Calculated properties

Q: What does DFT (PBEsol) give for CuAl2 in P-3m1?
A: The electron-phonon resistivity at 300 K is 5.5 uOhm cm.
Experimentally, CuAl2 (body-centered tetragonal, I4/mcm) has a resistivity of 8 μΩ cm.

Q: What does DFT (r2SCAN) give for BaAu2O4 in I4_1/a?
A: The atomic volume is 15.4 Å³/atom.
In the lab, it shows a volume of 15.14 Å³/atom (diffraction).

Q: What does DFT (PBEsol) give for InBN2 in P-4m2?
A: The min. optical phonon freq. at Γ (imag. as negative) is 242.5 cm^-1.

Q: What does DFT (LDA) give for AlB3N4 in P-4m2 (-2.25% biaxial strain in the (100) plane, other dimensions held)?
A: The calculated VBM–CBM gap is 3.03 eV.

Task: estimate the DFT (r2SCAN) result for Ba2CaMn2Bi2O2 in I4/mmm.
Answer: atomic volume 24.2 Å³/atom

Q: What does DFT (PBE) give for AlBP2 in P3m1?
A: The atomic volume is 16.2 Å³/atom.

Q: What does an optimally tuned hybrid with spin-orbit coupling give for rhombohedral CsGeCl3 in R3m?
A: The calculated VBM–CBM gap is 3.34 eV.

Task: estimate the DFT (r2SCAN) result for AgRe2O8 in P-1.
Answer: ΔE_f -1.41 eV atom⁻¹